We ran PBEsol on sphalerite (ZnS) and found that its Hill-averaged shear modulus GH is 34.54 GPa, its aggregate Young's modulus Y (VRH) is 90.70 GPa, its elastic tensor component C11 is 108.6 GPa, its elastic tensor component C12 is 66.88 GPa and its elastic tensor component C44 is 48.41 GPa. Experimentally, ZnS (F-43m) has a shear modulus of 33 GPa (cubic, polycrystal, 293 K), a Young's modulus of 74.5 GPa (Cleartran), a C11 of 98.1 GPa (zinc blende), a C12 of 62.7 GPa (zinc blende) and a C44 of 46.13 GPa (single crystal, 300 K).